Simulation summary

Crystal  Space group  System  Theory  Remark  Result  measured
C10H11NO3S  P-1  -  r²SCAN+rVV10  -  electrons per atom (filled shells, N 2p) 3.9; band centre from the valence band top (filled shells, N 2p) -3.16 eV; electrons per atom (filled shells, S 3p) 1.7; band centre from the valence band top (filled shells, S 3p) -6.97 eV  -
α-pentalithium aluminate  -  Li self-interstitial, optimal growth conditions for forming the defect  r²SCAN with HSE06 band edges  further charges may be stable  formation energy with Fermi level in mid gap -0.62 eV  -
HfZrZn  I4mm  -  r2SCAN meta-GGA  -  states at Fermi level with spin-orbit coupling 0.73 per eV per atom; cohesive energy with spin-orbit coupling 4.56 eV/atom  -
Ti10Sb6P  P-31m  -  r2SCAN meta-GGA  -  states at the Fermi level 0.59 per eV per atom  -
NaAgOsBr6  P-31c  -  HSE06 hybrid DFT  -  calculated least direct gap 1.32 eV  -
Al4N3P  Cm  -  DFT (PBEsol)  -  volume 13 Å³/atom  -
WMoTeSe2S  P3m1  -  r²SCAN+rVV10  -  bulk over shear modulus 1.45; longitudinal sound speed 3.54 km/s; transverse sound speed 2.13 km/s; mean sound speed 2.35 km/s; Debye temperature 253 K; minimum lattice thermal conductivity 0.57 W/(m K)  -
FrAuH3  I4/mmm  -  r2SCAN meta-GGA  -  bulk over shear modulus 1.94; longitudinal sound speed 1.81 km/s; transverse sound speed 1.00 km/s; mean sound speed 1.11 km/s; Debye temperature 122 K; minimum lattice thermal conductivity 0.29 W/(m K)  -
CdSb2  P41212  -  r²SCAN+rVV10  -  lattice thermal conductivity in its best direction at 300 K by the Boltzmann equation in r2SCAN 2.72 W/(m K)  -
SnTe2S6  C2/m  -  r²SCAN+SOC  The undoped crystal's own electrons and holes change the coefficient by 10 μV/K or more up to 10¹⁸ per cm³ at 600 K and up to 10¹⁹ at 900 K, and the second set's often at heavier doping and lower temperature too. Those values hang on the gap, and on giving electrons and holes the same relaxation time. r2SCAN usually makes a gap too narrow. HSE06 gives these bands a gap of 1.13 eV  undoped Seebeck coefficient (600 K) -336 μV/K; undoped Seebeck coefficient (900 K) -188 μV/K  -
Ba2YO4  I4/mmm  -  r2SCAN meta-GGA  -  net magnetic moment 0.1 μB/atom  -
SrZnO2 (strontium zincate)  Pnma  -  r2SCAN meta-GGA  -  calculated band gap 2.8 eV  SrZnO2 (Pnma): band gap = 3.95 eV (nanostructure, optical absorption edge)
Y6SiAs2Te3  C2/m  -  r²SCAN+rVV10  -  elastic constant (C11) 163 GPa; elastic constant (C12) 23.6 GPa; elastic constant (C13) 30.3 GPa; elastic constant (C22) 133 GPa; elastic constant (C23) 61.9 GPa; elastic constant (C33) 125 GPa  -
K2Na4Be2O5  P42/mnm  Be self-interstitial  r²SCAN with HSE06 band edges  further charges may be stable  zero phonon line (hole capture at charge +1) 2.92 eV; relaxation energy (hole capture at charge +1) 1.54 eV; mean phonon energy (hole capture at charge +1) 73 meV; classical barrier to nonradiative capture (hole capture at charge +1) 0.31 eV; emission peak if radiative (hole capture at charge +1) 1.38 eV; emission width at 300 K (hole capture at charge +1) 0.84 eV  -
MnNiRuAl  F-43m  -  r2SCAN meta-GGA  -  states at the Fermi level 0.25 per eV per atom  -
Ta7Cu6  R-3m  -  PET-OMat-S (machine-learned potential)  without LO-TO splitting  highest zone-center phonon frequency 302 cm-1  -
RaBe2N2  I4/mcm  -  r²SCAN+SOC  -  valence spin splitting 0.00 meV; valence spin splitting coefficient α 0.00 eV Å; conduction spin splitting 0.00 meV; conduction spin splitting coefficient α 0.00 eV Å  -
Cd2ZnS2Se  Imm2  -  HSE06 hybrid DFT  -  calculated smallest direct gap 2.161 eV  -
Zr3As4  I-43d  -  DFT-LDA  doubtful: it includes the strain energy of another functional's geometry  formation energy -1.0 eV/atom  -
K2Ti(IO3)6  R-3  -  r2SCAN meta-GGA  -  rms displacement at 298 K (K, c) 0.150 Å; rms displacement at 298 K (K, perpendicular to c) 0.140 Å; rms displacement at 298 K (Ti, c) 0.106 Å; rms displacement at 298 K (Ti, perpendicular to c) 0.099 Å; rms displacement at 298 K (I, c) 0.097 Å; rms displacement at 298 K (I, perpendicular to c) 0.098 Å  -
HfPtAl  P63/mmc  constrained to the TiPtAl lattice  SevenNet-0 (machine-learned potential)  -  lowest optical phonon at the zone centre (negative if imaginary) 61.30 cm⁻¹  -
C13H20ClGaN2O2  P-1  -  r²SCAN+rVV10  -  electrons per atom (filled shells, Cl 3p) 5.5; band centre from the valence band top (filled shells, Cl 3p) -2.31 eV  -
Ta6Te3S  Amm2  -3% uniaxial strain along [010]  MGGAC  -  density of states within about 0.2 eV of the Fermi level 0.552 states/eV per atom  -
Ag5TeO5  C2/m  -  r2SCAN meta-GGA  -  field gradient Vzz (Te) 19.7 ×10²¹ V/m²; field gradient's asymmetry (Te) 0.14  -
TaAuAl  I4mm  -  r2SCAN meta-GGA  -  resistivity times mean free path along worst axis 22.9 ×10⁻¹⁶ Ω m²  -
Rb3I2Cl  P-3m1  -  r²SCAN+rVV10  -  formation energy -1.9 eV/atom  -
Eu5Si3H  I422  -  r2SCAN meta-GGA  -  states at the Fermi level per eV per atom of its element (Eu 5d) 0.30; states at the Fermi level per eV per atom of its element (Eu 4f) 1.28; states at the Fermi level per eV per atom of its element (Si 3p) 0.47; states at the Fermi level per eV per atom of its element (H 1s) 0.008  -
Al0.1875Ga0.8125N/In0.125Al0.875N on Al0.1875Ga0.8125N(0001)  -  -  HSE06+SOC  this method failed a lab check: barrier for holes  hole barrier from the first layer into the second 0.339 eV  -
Ba2Au3Ga  Fmmm  -  r2SCAN meta-GGA  -  interband ε2 (0.5 eV) 54; interband ε2 (0.75 eV) 29; interband ε2 (1 eV) 20; interband ε2 (1.25 eV) 18; interband ε2 (1.5 eV) 19; interband ε2 (2 eV) 13  -
K2ReOBr5  I4mm  -  r²SCAN+rVV10  -  electron density of states mass 8.4 m_e; effective density of conduction states at 300 K 6.1e+20 per cm³; distance to the next conduction band 0.00 eV; hole mass 2.1 m_e; hole density of states mass 5.4 m_e; effective density of valence states at 300 K 3.1e+20 per cm³  -
cubic FeNi3 (111)/hexagonal V2AlC (0001)  -  -  r²SCAN+rVV10  -  work of separation 5.13 J/m²; shortest distance across 2.30 Å; contact potential 0.221 eV  -
RbAmO2(CO3)  P63/mmc  -  r²SCAN shifted to the HSE06 gap  -  calculated onset above band gap 0.15 eV; onset of direct absorption at 10 per μm 2.59 eV; direct absorption at 589 nm 0.00 per μm; efficiency of an ideal solar cell 0.5 μm thick by direct absorption 9.4 %  -